First-principles data

Task: estimate the r2SCAN result for the (110) surface of MgBeSi2P4 in I-4 (ending in MgSiP2 over P, from the bulk band edges).
Answer: surface ionization energy 5.31 eV

Task: estimate the PET-MAD-S 1.6 (machine-learned potential) result for Ti2ZnGa3 in R-3m (remark: without LO-TO splitting).
Answer: highest zone-center phonon frequency 348 cm⁻¹

Task: estimate the r2SCAN result for La$_{21}$Fe$_8$C$_{12}$Bi$_7$ in Fm-3m.
Answer: log moment slope with log volume 1.29 and hydrostatic bulk modulus 61.3 GPa

Task: estimate the r2SCAN result for MgInGaO$_4$ in R3m (remark: signs depend on the cell's orientation).
Answer: ions' part of the Pockels coefficient (r33) -1.99 pm/V, ions' part of the Pockels coefficient (r51) 0.29 pm/V, ions' part of the Pockels coefficient (r22) 0.17 pm/V and ions' part of the Pockels coefficient (r13) -0.51 pm/V

Q: What does r2SCAN give for the (20-1) surface of EuSnI4 in P2/m?
A: The surface energy is 0.09 J/m².

Task: estimate the r2SCAN with HSE06 band edges result for Mg vacancy in columbite-type MgV2O6 in Pbcn (in the growth that favours it most).
Answer: formation energy with Fermi level in mid gap 2.13 eV

Task: estimate the r2SCAN result for the Y$_2$Ni$_2$In(001) surface in Cmmm (outermost layer half a plane of Y, subsurface Ni$_2$In).
Answer: surface energy 1.57 J/m²

Task: estimate the r2SCAN+rVV10 result for BaAgTe$_2$ in P4/nmm.
Answer: permittivity at 633 nm (ε1) 4.4 and permittivity at 633 nm (ε2) 1.3

Task: estimate the r2SCAN result for a C–Mg defect pair ($\mathrm{C_{O}}$–$\mathrm{Mg_{Zr}}$) in monoclinic ZrO$_2$ in P2$_1$/c (remark: C_O(+6) may not be converged).
Answer: binding energy (positive if they attract) (C_O(+6) + Mg_Zr(-2) → C_O–Mg_Zr(+4)) 3.35 eV

Task: estimate the r2SCAN result for K3PmSm2O6 in C2/m.
Answer: electron density of states mass 1.5 m_e, effective density of conduction states at 300 K 4.7e+19 per cm³, distance to the next conduction band 0.64 eV, hole mass 2.5 m_e, hole density of states mass 5.0 m_e and effective density of valence states at 300 K 2.8e+20 per cm³

Q: What does PBEsol give for ordered Sc$_{0.6}$Al$_{0.4}$N in R-3m (+3% biaxial strain in the (0001) plane)?
A: The lowest optical phonon at the zone centre (negative if imaginary) is 114.7 cm⁻¹.

Q: What does r2SCAN+rVV10 with HSE06 band edges give for S vacancy in PdGeSeS2 in C2/m (site 4i at 0.13 0 0.96, in the growth that favours it most)?
A: The formation energy with Fermi level in mid gap is 1.77 eV.

Q: What does r2SCAN+rVV10 give for Nb$_3$Se$_5$Cl$_7$ in P2$_1$/m?
A: The energy above hull is 5 meV/atom, the cohesive energy is 4.11 eV/atom and the density is 4.10 g/cm³.

Q: What does r2SCAN give for Hf$_2$Nb$_5$Tc in Pmm2?
A: The formation energy is -0.11 eV per atom.

Task: estimate the RPBE result for the (0001) surface of Ru2Ir3B3 in P63/mmc (slab: large).
Answer: adsorption energy of N by RPBE -0.94 eV, adsorption energy of O by RPBE 0.19 eV and adsorption energy of N less that of O by RPBE -1.13 eV

Task: estimate the r2SCAN result for HfFe$_4$Ga in F-43m.
Answer: interband ε2 (0.5 eV) 87, interband ε2 (0.75 eV) 77, interband ε2 (1 eV) 46, interband ε2 (1.25 eV) 29, interband ε2 (1.5 eV) 29 and interband ε2 (2 eV) 23

Task: estimate the r2SCAN result for NiAuSn4 in P21/c.
Answer: reflectance (450 nm) 69 %, reflectance (550 nm) 69 %, reflectance (633 nm) 71 % and reflectance (650 nm) 71 %

Task: estimate the HSE06 with spin–orbit coupling result for electrons in the conduction band of Ca$_2$HfZrO$_6$ in P2$_1$/c.
Answer: Seebeck coefficient at 600 K (doping 1e+18 per cm³) -622 μV/K, Seebeck coefficient at 600 K (doping 1e+19 per cm³) -426 μV/K, Seebeck coefficient at 600 K (doping 1e+20 per cm³) -248 μV/K and Seebeck coefficient at 600 K (doping 1e+21 per cm³) -128 μV/K

Task: estimate the PET-OMat-S (machine-learned potential) result for wolframite InNbO$_4$ (+1.5% uniaxial strain along [010], other dimensions held).
Answer: energy relative to the unstrained cell 1.905 meV/atom and uniaxial stress, positive in tension 3.159 GPa

Q: What does r2SCAN+rVV10 give for GdAs in Fm-3m (remark: in its own antiferromagnetic order)?
A: The net magnetic moment is 0.00 μB per atom.

Task: estimate the r2SCAN+rVV10 with HSE06 band edges result for C replacing P in Ca$_6$Bi$_2$AsP in P2$_1$/c (in the growth that favours it most) (remark: further charges may be stable).
Answer: formation energy with Fermi level in mid gap 2.42 eV

Task: estimate the MGGAC result for CsKNa$_2$Te$_2$ in P4mm.
Answer: mean electron effective mass 0.30 electron masses

Q: What does r2SCAN give for the (001) surface of Ca2Fe9O13 in C2/m (ending in CaO over O)?
A: The work function is 2.25 eV.

As measured, unstrained Sr2TiO4 (I4/mmm) has a volume of 13.58 Å³/atom (diffraction).
Task: estimate the SCAN+rVV10 result for Ruddlesden-Popper Sr$_2$TiO$_4$ (+0.5% biaxial strain in the (110) plane).
Answer: volume 13.6 Å³ per atom